Formula  Space group  System  Method  Remark  Calculated band gap [eV]  lab value
MnP (manganese phosphide)  No. 225  -  DFT-r2SCAN  -  0.00  MnP (Pnma): band gap = 0 eV (a metal, no gap)
Pt2Sn2S7Se  No. 156  -2.25% (0001) biaxial strain, out-of-plane dimension fixed  DFT (LDA)  -  0.44  -
L10 PtPd  -  -  rSCAN  -  0.00  -
delafossite CuLaO2  -  at 8 GPa  DFT-r2SCAN  -  2.76  -
Li2WO4 (lithium tungsten oxide)  No. 227  -  GW (G₀W₀@r2SCAN)  -  7.62  Li2WO4 (R-3): optical gap = 4.1 eV (direct allowed Tauc fit, UV-Vis Kubelka-Munk Tauc plot)
wurtzite ZnTe  -  -3.6% (0001) biaxial strain, out-of-plane dimension fixed  AM05  -  1.47  ZnTe (P63mc): band gap = 2.3 eV (nanostructure, micro-photoluminescence of single nanowires at room temperature)
Al2PSb  No. 115  -1% axial strain in the [100] direction  DFT-r2SCAN  -  0.84  -
kyawthuite (BiSbO4)  -  -  DFT-HSE06  -  4.04  -
Ra-Pd compound RaPd2  No. 227  -  DFT-r2SCAN  -  0.00  -
PbSbO2Br  Cmcm  -  DFT-HSE06  -  2.77  PbSbO2Br (alloy, I4/mmm): band gap = 2.67 eV (UV/Vis diffuse reflectance)
ZnNbF6 (zinc niobium fluoride)  No. 225  -  DFT-r2SCAN  -  0.76  -
monoclinic SrC2  -  -  DFT-HSE06  -  3.48  -
ZnPbO2 (zinc lead oxide)  No. 99  -3% axial strain in the [100] direction  HSE06@PBE  -  2.63  -
Ca-Ag compound CaAg  No. 63  (100)-oriented surface, 8.2-Å-thick slab  DFT-r2SCAN  -  0.00  -
Be2KBr2F3  No. 150  -  DFT-HSE06  -  6.27  -
PbThB2O6  No. 148  -  DFT-HSE06  -  5.45  -
wurtzite ZnO  P63mc  -  DFT-r2SCAN  -  1.27  band gap = 3.2 eV (300 K)
LuLi4NaSi2O8  No. 57  -  DFT-r2SCAN  -  4.94  -
Sm3BO3S3  No. 2  -  DFT-r2SCAN  4f levels left out  1.85  -
PaO2Cl  P63/mmc  -  an optimally tuned hybrid with spin-orbit coupling  -  5.44  -
ZnZrNI3  Pmmn  -  DFT-HSE06  -  1.73  -
BAlN2  No. 156  -  HSE06@PBE  -  5.55  -
IrRh3Al4  Im-3m  -  DFT-PBE  -  0.00  -
SrSnCl4  Pmc21  -  DFT-HSE06  -  3.92  -
matlockite-type BiOBr  -  -  DFT-HSE06  -  3.14  optical gap = 2.7 eV (indirect, from absorption edge)
SnTl2Cl4F2  No. 12  -  DFT-HSE06  -  3.98  -
Pd2Se3S  No. 164  -  DFT-HSE06  -  0.00  -
LaCdGe (lanthanum cadmium germanide)  No. 186  -  DFT-r2SCAN  -  0.00  -
FeAlBO4  Pnma  -  r2SCAN+U  -  3.40  -
YBe2Ge2 (yttrium beryllium germanide)  No. 139  -  DFT-r2SCAN  -  0.00  -
Cu4SnS4  I-42m  -  r2SCAN+rVV10  -  0.00  Cu4SnS4 (Pnma): band gap = 0.92 eV
BaCd2P2 (barium cadmium phosphide)  No. 194  -  DFT-HSE06  -  1.10  BaCd2P2 (P-3m1): band gap = 1.46 eV (powder, photoluminescence)